First-principles data

Formula & Space group & Case & measured & Method & Remark & Result \\
\hline
La$_3$MgAlSe$_7$ & P6$_3$ & T = 300 K & - & r2SCAN+rVV10 & - & cubic forces at classical thermal displacements percent of harmonic 18; four phonon percent of heat carrying phonons scattering 5; tunnelling percent of conductivity 11 \\
Mg$_4$SiGe$_3$P$_2$As$_6$ & P1 & under uniaxial strain of +0.75% in the [001] direction & - & PET-OMat-S (machine-learned potential) & - & energy relative to the unstrained cell 0.279 meV/atom; uniaxial stress, positive in tension 0.508 GPa \\
Hf$_2$MnIr & P4/mmm & - & - & r²SCAN & - & field gradient Vzz (Mn) -2.87 ×10²¹ V/m²; field gradient's asymmetry (Mn) 0.00 \\
Zn5S4Te & I-4 & (100) surface, 17.4 Å film & - & r2SCAN+D3(BJ) & - & surface energy 1.12 J/m2 \\
WPtAu & P4/nmm & (100) surface, 4.2 Å film & - & PBEsol & - & work function 4.87 eV \\
C13H14BrN3O2 & P-1 & - & - & r2SCAN+rVV10 & - & energy above hull 212 meV/atom; cohesive energy 4.87 eV/atom; density 1.67 g/cm³ \\
Hf$_5$FeRh$_4$ & P4/mmm & - & - & r²SCAN & - & largest spin moment within a sphere 1.76 μB \\
K$_2$Zn$_2$Be$_2$Si$_3$O$_{11}$ & Imma & - & - & r²SCAN & - & gap slope with pressure 66.0 meV/GPa; calculated gap slope with log volume -6.96 eV; calculated least direct gap slope with log volume -6.96 eV; hydrostatic bulk modulus 106 GPa \\
Ga(NO$_2$)(NO$_3$)$_4$ & C2 & - & - & r2SCAN+rVV10 & - & energy above hull 0.0 meV/atom; cohesive energy 3.81 eV/atom; density 2.49 g/cm³ \\
Ag$_2$GaBO$_4$ & I$\bar{4}$ & Si$_{Ga}$ center & - & HSE06 & - & transition level below conduction band (+1/0) 0.04 eV \\
MgSc2O4 & Fd-3m & - & - & r²SCAN & - & bulk modulus 156 GPa \\
Mg14Si5O24 & Pbam & -1% biaxial strain in the (001) plane & unstrained Mg14Si5O24 (Pbam): volume 9.72 Å³/atom (diffraction) & AM05 & - & volume 9.8 Å³/atom \\
ZnMg2S2Se & C2 & - & - & PBEsol & - & mean distance from the Mg site to its 2 nearest neighbours 2.567 Å \\
MnAlCr$_4$S$_8$ & F$\bar{4}$3m & T = 600 K & - & r²SCAN & metallic, and in good metals electrons carry most of the heat; the lattice part leaves out scattering by electrons, so may be too high & lattice thermal conductivity 4.6 W/(m K); isotopically pure lattice thermal conductivity 4.6 W/(m K); lattice thermal conductivity in 100 nm grains 2.9 W/(m K); lattice thermal diffusivity 2.1 mm²/s; isochoric heat capacity 2.21 MJ/(m³ K); heat capacity weighted anharmonic linewidth percent of frequency 2.0 \\
Sr4CaYCu4Co2O14 & C2/m & - & - & r2SCAN+U & - & resistivity times mean free path along worst axis 356 ×10⁻¹⁶ Ω m²; spin polarisation of current -3 % \\
BaRu4Sb12 & Im-3 & - & - & r²SCAN & - & unscreened plasma energy of free electrons 1.68 eV; lowest plasmon 15.05 eV; sunlight absorbed by an opaque piece 54 %; daylight through a 10 nm film 17 %; mean interband ε2 from 800 to 2500 nm 11 \\
NOClF$_4$ & I4cm & pressure: 0.5 GPa & - & HSE06+D3 & - & lattice constant a 6.048 Å; lattice constant c 10.68 Å; density 2.404 g/cm³; mean distance to the nearest neighbour 1.577 Å; shortest distance from O to its first shell of neighbours 1.086 Å; longest distance from O to its first shell of neighbours 1.086 Å \\
Li$_4$Fe$_2$Cr$_3$Ti$_3$O$_{16}$ & P1 & - & - & r2SCAN+U & - & magnetisation 0.083 T \\
SrZnOS & Pbca & - & - & r²SCAN & - & field gradient Vzz (Sr) -8.47 ×10²¹ V/m²; field gradient's asymmetry (Sr) 0.15; quadrupole coupling size (Sr) 62.5 MHz; highest NQR line (Sr) 10.4 MHz; field gradient Vzz (Zn) -5.94 ×10²¹ V/m²; field gradient's asymmetry (Zn) 0.40 \\
Rb3Ag3P2 & R-3m & - & - & PBEsol, with the gap widened to HSE06's & - & electronic permittivity with the gap widened to HSE06's 6.4; static permittivity with the gap widened to HSE06's 11.8 \\
P$_4$O$_7$Se & P2$_1$/c & (021) face & - & r2SCAN+rVV10 & - & surface energy 0.13 J/m2 \\
Ba8AlSn2 & C2/m & - & - & r²SCAN & - & mean Bader basin volume (Ba) 39.5 Å³; mean Bader basin volume (Al) 67.2 Å³; mean Bader basin volume (Sn) 64.2 Å³ \\
Na$_4$PbO$_4$ & P$\bar{1}$ & - & - & r²SCAN & - & energy above hull 22 meV/atom; cohesive energy 3.49 eV/atom; density 4.34 g/cm³; formation energy with spin-orbit coupling -1.412 eV/atom \\
Fe$_3$Ni$_6$Ge & P2$_1$/m & - & - & r²SCAN & - & field gradient Vzz (Ge) 5.38 ×10²¹ V/m²; field gradient's asymmetry (Ge) 0.47; quadrupole coupling size (Ge) 25.5 MHz; highest NQR line (Ge) 4.17 MHz \\
Cu$_2$ZnSiSe$_4$ & Pmn2$_1$ & N$_{Se}$ center, position 2a, x/a = 0, y/b = 0.68, z/c = 0.35 & - & r2SCAN with HSE06 band edges & further charges may be stable & transition level above valence band (0/-1) 0.38 eV; transition level below conduction band (0/-1) 1.30 eV \\
MgNiIr & Imma & (101) face, terminated by half a plane of Ni over Mg & - & r²SCAN & - & surface energy 1.80 J/m2 \\
MnAu8 & I4/mmm & - & - & r²SCAN & - & states at Fermi level with spin-orbit coupling 0.35 per eV per atom \\
Al$_{7}$Fe$_{5}$Ho & Imm2, No. 44 & - & - & r2SCAN+DMFT at 600 K with a fixed double counting & 4f levels left out & magnetic ions' share of the states at the poorer edge of the gap by DMFT, taken as 0 if there is no gap or a wide band sets it 0.00 % \\
Sc$_3$Sb$_2$Se & Immm & under uniaxial strain of -3.6% in the [100] direction, other dimensions fixed & - & r²SCAN & - & lowest optical phonon at the zone centre (negative if imaginary) 67.70 cm⁻¹ \\
InGaZnO4 & P2/m & Ga on Zn's site next to Si on Ga's site, an ordered alloy & - & r²SCAN & - & binding energy (positive if they attract) (Ga_Zn(+1) + Si_Ga(+1) → Ga_Zn–Si_Ga(+2)) -0.26 eV \\
NiPd$_3$Pt$_{12}$ & P4/mmm & - & - & r²SCAN & - & electrons per atom (filled shells, Ni 3d) 8.7; band centre from the Fermi level (filled shells, Ni 3d) -2.16 eV; electrons per atom (filled shells, Pd 4d) 9.2; band centre from the Fermi level (filled shells, Pd 4d) -2.86 eV; electrons per atom (filled shells, Pt 5d) 8.9; band centre from the Fermi level (filled shells, Pt 5d) -3.38 eV \\
Cs2SnS3 & C2/m & - & - & r2SCAN+SOC & - & r2SCAN gap with the coupling 2.88 eV \\